formula; space group; case; theory; remark; result; expt.
tetragonal Ga2GeS; I-42d, no. 122; -; r2SCAN meta-GGA; signs depend on the cell's orientation; "bare electronic contribution to r63 3.62 pm/V; bare electronic contribution to r41 3.30 pm/V"; -
rhombohedral LiTaO3(11-20)/rhombohedral LaAlO3(11-20) heterojunction; -; -; r²SCAN+rVV10 with HSE06 band edges; -; "E_v(LiTaO3) - E_v(LaAlO3) -0.44 eV; E_c(LiTaO3) - E_c(LaAlO3) -0.44 eV"; -
amorphous Ge19Se51S30; -; -; r²SCAN with HSE06's shift; a learned potential made the glass; optical constant n at 1550 nm 2.350; -
orthorhombic LaY7O12; I2_12_12_1, no. 24; free carriers (electrons); HSE06+SOC; -; "max. power factor/τ (T = 300 K) 3.0 ×10¹⁰ W/(m K² s); max. power factor/τ (T = 600 K) 8.0 ×10¹⁰ W/(m K² s); max. power factor/τ (T = 900 K) 13 ×10¹⁰ W/(m K² s)"; -
trigonal BaSrZn2In2; P-3m1, no. 164; -; HSE12; -; lowest optical-branch frequency at the BZ center (negative for an imaginary mode) 59.33 1/cm; -
beta-ZrSi; Cmcm; -; r2SCAN meta-GGA; -; "unit-cell parameter a 3.770 Å; cell length b 9.943 Å; length of lattice vector c 3.760 Å"; a = 3.752, b = 9.9, c = 3.749 Å (powder, Debye-Scherrer X-ray diffraction, on the paper's own axes)
rutile ZnF2; P42/mnm; S on F's site; r²SCAN with HSE06 band edges; further charges may be stable; "(+3/+1) defect level above the top of the valence band 1.68 eV; (+3/+1) defect level below the bottom of the conduction band 4.48 eV; (+1/0) defect level above the top of the valence band 1.88 eV; (+1/0) defect level below the bottom of the conduction band 4.28 eV; (0/-1) defect level above the top of the valence band 3.66 eV; (0/-1) defect level below the bottom of the conduction band 2.49 eV"; -
tetragonal BeAg2TiS4; I-42m, no. 121; -; HSE06 hybrid DFT; without LO-TO splitting; highest phonon wavenumber at q = 0 (without LO–TO splitting) 486 1/cm; -